DFT results

Mg2TaO3F3 (Cm) / DFT-r2SCAN / density ρ 5.19 g/cc / cohesive energy (E_coh) 5.92 eV/atom
Hf4B2O11 (C2) / DFT-PBE / density ρ 6.92 g/cc / energy relative to competing phases 33 meV/atom / cohesive energy (E_coh) 7.37 eV/atom
calcium monophosphide (P-62m) / DFT-r2SCAN / density ρ 2.45 g/cc / energy relative to competing phases -35 meV/atom / cohesive energy (E_coh) 4.02 eV/atom
LaCu4PO (Cmcm) / DFT-PBEsol / density ρ 7.26 g/cc / electronic DOS g(E_F) 0.25 per eV per atom
spinel LiCrGeO4 (Imma) / DFT-r2SCAN / density ρ 4.89 g/cc / energy relative to competing phases 29 meV/atom / cohesive energy (E_coh) 5.08 eV/atom [measured: LiCrGeO4 (spinel, Fd-3m): density = 4.72 g/cm³ (X-ray density)]
Sr2CrMoO6 (Fm-3m) / DFT-PBE / density ρ 5.74 g/cc / cohesive energy (E_coh) 5.71 eV/atom / electronic DOS g(E_F) 0.18 per eV per atom
Li4ScCoSn2 (R3m) / DFT-r2SCAN / density ρ 4.51 g/cc / energy relative to competing phases 46 meV/atom / cohesive energy (E_coh) 3.11 eV/atom / electronic DOS g(E_F) 0.47 per eV per atom
ThPtGe (P63mc) / DFT-PBE / density ρ 12.59 g/cc / energy relative to competing phases -132 meV/atom / cohesive energy (E_coh) 6.29 eV/atom / electronic DOS g(E_F) 0.23 per eV per atom
ScNbB4 (P6/mmm) / DFT-r2SCAN / density ρ 5.27 g/cc / cohesive energy (E_coh) 6.81 eV/atom / electronic DOS g(E_F) 0.15 per eV per atom
BiMgO2Br (P4mm) / r²SCAN+rVV10 / density ρ 6.06 g/cc / energy relative to competing phases 78 meV/atom / cohesive energy (E_coh) 4.20 eV/atom
Cs2Sn2O3 (Pnma) / r²SCAN+rVV10 / density ρ 5.00 g/cc / energy relative to competing phases -51 meV/atom / cohesive energy (E_coh) 4.06 eV/atom [measured: density = 4.84 g/cm³ (orthorhombic)]
LiMoO2 (C2/m) / r²SCAN+U / density ρ 5.49 g/cc / energy relative to competing phases -37 meV/atom
Li2AuAl3 (P3m1) / DFT-PBEsol / density ρ 5.18 g/cc / electronic DOS g(E_F) 0.29 per eV per atom
Ca2CoH5 (I4mm) / DFT-r2SCAN / density ρ 2.79 g/cc / energy relative to competing phases 19 meV/atom / cohesive energy (E_coh) 3.13 eV/atom
copper tantalum selenide (P-43m) / DFT-PBEsol / density ρ 6.492 g/cc / avg. NN distance r_NN 2.434 Å / lattice constant a 5.602 Å / ⟨d⟩ from the Ta site to its 4 NNs 2.445 Å [measured: a = 5.664 Å (powder)]
SrPd9Bi2P3 (P63/mmc) / DFT-r2SCAN / density ρ 8.93 g/cc / energy relative to competing phases 57 meV/atom / cohesive energy (E_coh) 4.10 eV/atom / electronic DOS g(E_F) 0.42 per eV per atom
Pt2Ga3 (P-3m1) / DFT-r2SCAN / density ρ 12.17 g/cc / energy relative to competing phases 20 meV/atom / cohesive energy (E_coh) 4.62 eV/atom / electronic DOS g(E_F) 0.25 per eV per atom
Na6HSe2Cl (Fm-3m) / r²SCAN+rVV10 / density ρ 2.62 g/cc / energy relative to competing phases 139 meV/atom / cohesive energy (E_coh) 2.69 eV/atom
nickel(IV) fluoride (I4/mmm) / r²SCAN+U / density ρ 4.01 g/cc / energy relative to competing phases 151 meV/atom / electronic DOS g(E_F) 0.54 per eV per atom
BaPd2As2 (I4/mmm) / DFT-r2SCAN / density ρ 7.82 g/cc / cohesive energy (E_coh) 4.05 eV/atom / electronic DOS g(E_F) 0.39 per eV per atom
GdHfTeI5 (P1) / DFT-r2SCAN / density ρ 5.32 g/cc / energy relative to competing phases 60 meV/atom / cohesive energy (E_coh) 3.63 eV/atom
RaBaFeWO6 (P42/mmc) / r²SCAN+U / density ρ 8.35 g/cc / energy relative to competing phases 4 meV/atom
LaNiAsO (P4/nmm) / DFT-r2SCAN / density ρ 6.87 g/cc / energy relative to competing phases -78 meV/atom / cohesive energy (E_coh) 5.62 eV/atom / electronic DOS g(E_F) 0.37 per eV per atom
Ti5Nb2In2B10 (P-6m2), treated as non-magnetic / DFT-PBE / density ρ 6.02 g/cc / cohesive energy (E_coh) 6.49 eV/atom / electronic DOS g(E_F) 0.24 per eV per atom